Computed values

monoclinic C12H8Ag2N8O6 (C2/c, no. 15) | r²SCAN+rVV10 | occupation n_2p per N atom: 2.9 | VBM-referenced center of mass of the occupied N 2p partial DOS: -5.94 eV | occupation n_1s per H atom: 0.6 | VBM-referenced center of mass of the occupied H 1s partial DOS: -6.95 eV
ZB InP, silicon dopant on an indium site complexed with the hydrogen interstitial | DFT-HSE06 | Eb (Si_In^{•} + H_i^{•} -> (Si_In–H_i)^{••}, energy cost of separating the pair): -0.16 eV | Eb (Si_In^{•} + H_i′ -> (Si_In–H_i)^{×}, energy cost of separating the pair): 0.95 eV
trigonal Cd2CaTl3F9 (P-3m1, no. 164) | DFT-r2SCAN | DOS effective mass md* of the conduction band: 1.2 m_0 | effective conduction band density of states (300 K): 3.4e+19 cm⁻³ | energy distance from the lowest conduction band to the next: 0.76 eV | hole effective mass: 3.9 m_0 | valence band DOS mass: 14 m_0 | effective density of states for holes at room temperature: 1.3e+21 cm⁻³
trigonal ZrAcSbO6 (P-31c, no. 163) | DFT-r2SCAN | EFG Vzz (Sb): 0.96 ×10²¹ V/m² | η of the EFG at Sb: 0.00 | magnitude of e²qQ/h at the Sb site: 12.6 MHz | highest Sb NQR frequency: 3.78 MHz | EFG Vzz (O): 6.90 ×10²¹ V/m² | η of the EFG at O: 0.21
tetragonal Bi3Rh4MgLa2 (P-4m2, no. 115) | DFT-r2SCAN | DOS at EF: 0.53 per eV per atom
BaLaAuSe2S (Cmcm) | r²SCAN+rVV10 | EFG Vzz (Ba): -1.91 ×10²¹ V/m² | η of the EFG at Ba: 0.46 | magnitude of e²qQ/h at the Ba site: 10.9 MHz | highest Ba NQR frequency: 5.64 MHz | EFG Vzz (La): 3.43 ×10²¹ V/m² | η of the EFG at La: 0.89
tetragonal InAg3 (I4/mmm, no. 139), under uniaxial strain of +0.8% in the [001] direction | mBEEF | mean atomic volume: 18.4 A^3/atom; vs measured: unstrained InAg3 (Pm-3m): volume 17.79 Å³/atom (diffraction)
(321) Pu2C3-type Th2C3 surface | DFT-r2SCAN (remark: perhaps lowered by a distortion) | E_surf: 1.49 J m-2
BaYSi4 (Pbam) | DFT-r2SCAN | bulk modulus B0: 64 GPa
rhombohedral Dy6SeO12 (R-3, no. 148) | DFT-r2SCAN (remark: 4f levels left out) | E above hull: 7 meV atom⁻¹ | crystallographic density Dx: 8.29 g/cm3
RbPbMn2I8 (P-3) | r²SCAN+U+rVV10 | ωp: 0.52 eV | RMS Fermi velocity: 1.05 ×10⁵ m/s | ρλ: 213 ×10⁻¹⁶ Ω m² | plasma frequency along the direction where it is lowest: 0.46 eV | maximum Drude plasma frequency: 0.63 eV | ρλ along the most favorable axis: 164 ×10⁻¹⁶ Ω m²
SbSiSe3 (R-3) | r²SCAN+rVV10 | EFG Vzz (Se): 16.4 ×10²¹ V/m² | η of the EFG at Se: 0.34
Sc2Ru3Ni (R-3m), neutral O interstitial, 24-atom cell | DFT-r2SCAN | max. displacement of host atoms: 0.212 Å
rhombohedral BiY2As (R-3m, no. 166) | r²SCAN+rVV10 | density of states at the Fermi level with spin-orbit coupling: 0.16 per eV per atom
orthorhombic IrCrV14 (Cmmm, no. 65) | DFT-r2SCAN | EFG Vzz (Cr): 3.72 ×10²¹ V/m² | η of the EFG at Cr: 0.01 | magnitude of e²qQ/h at the Cr site: 13.5 MHz | highest Cr NQR frequency: 6.74 MHz
orthorhombic Sc2GeSe (Pmmn, no. 59) | DFT-r2SCAN | resistivity–mean free path product along the worst axis: 68.7 ×10⁻¹⁶ Ω m²
CsCl-type SrTe (Pm-3m, no. 221) | r²SCAN+rVV10 | magnetic moment per atom: 0.00 μB per atom
orthorhombic ordered Ga0.25Al0.75N (Pmn21, no. 31), silicon dopant on a gallium site, at the allowed chemical potentials that minimize its formation energy | r²SCAN with HSE06 band edges | formation energy for EF in the middle of the band gap: -0.11 eV
monoclinic Fe2P3O10 (P21/m, no. 11) | r²SCAN+U | maximum on-site magnetic moment: 3.76 μ_B | magnetization: 0.00 T | min(E_non-FM) − EFM: -6 meV per magnetic atom
monoclinic Bi2Th3N2 (C2/m, no. 12) | r²SCAN+rVV10 | real part of the dielectric function at 633 nm: 15 | imaginary part of the relative permittivity at 633 nm: 11
AgGaGeSe4 (I-4) | r²SCAN+rVV10 | calculated derivative of the smallest direct gap with respect to ln V: -0.69 eV | bulk modulus of elasticity: 39.2 GPa
rhombohedral C19H9F6O3P (R-3c, no. 167), hydrogen monovacancy, 18e site (0.41, 0, 0.25), in equilibrium with the decomposition products of the host | r²SCAN+rVV10 with HSE06 band edges (remark: further charges may be stable) | defect formation energy at the valence band maximum (q = 0): 2.36 eV
a-HfO2–largely disordered PbPt interface, with 2 interfacial O atoms per nm² | DFT-r2SCAN (remark: a learned potential made the glass; this method failed its lab check) | effective work function: 4.969 eV
monoclinic Al3Mo2Y4C3 (C2/c, no. 15) | DFT-r2SCAN | minimum Mo–C interatomic distance: 2.09 Å | minimum Y–C interatomic distance: 2.46 Å | shortest Al–Al bond length: 2.57 Å